First-principles data

ZnTaZr2 (P4/mmm, No. 123) / DFT-r2SCAN / V/N 19.5 Å3/atom
Lu8O8H7F (R3m), at 5 GPa / DFT-r2SCAN / V/N 11.4 Å3/atom
Ir2VTa (P4/mmm, No. 123), superlattice with 4/4 periodicity / DFT-PBEsol / V/N 14.6 Å3/atom
Cu2NiSc3 (Cmmm, No. 65), under 2 GPa / DFT-PBEsol / V/N 15.8 Å3/atom
Ta2O5 (C2/m, No. 12), under 12 GPa / DFT-PBEsol / V/N 12.7 Å3/atom [experiment: Ta2O5 (Pmmm) at ambient pressure: volume = 12.73 Å³/atom (diffraction)]
cooperite (PtS), ε_[100] = +2%, uniaxial / DFT (LDA) / V/N 18.1 Å3/atom [experiment: unstrained PtS (P42/mmc): volume = 18.36 Å³/atom (diffraction)]
IrTi6S2 (P-62m, No. 189) / DFT-PBEsol / V/N 14.7 Å3/atom
La5Au2N2 (Ima2) / r2SCAN+rVV10 / V/N 26.6 Å3/atom
Re2O7 (P212121, No. 19) / B3LYP (remark: it relaxed far from the starting structure) / V/N 17.3 Å3/atom [experiment: volume = 14.38 Å³/atom (diffraction)]
InTbCaBr6 (P-31c, No. 163) / r2SCAN+rVV10 / V/N 35.4 Å3/atom
InNa2SbIBr5 (P1, No. 1) / DFT-r2SCAN / V/N 34.7 Å3/atom
In10CuAgS16 (P-4m2, No. 115) / DFT-HSE06 / V/N 22.5 Å3/atom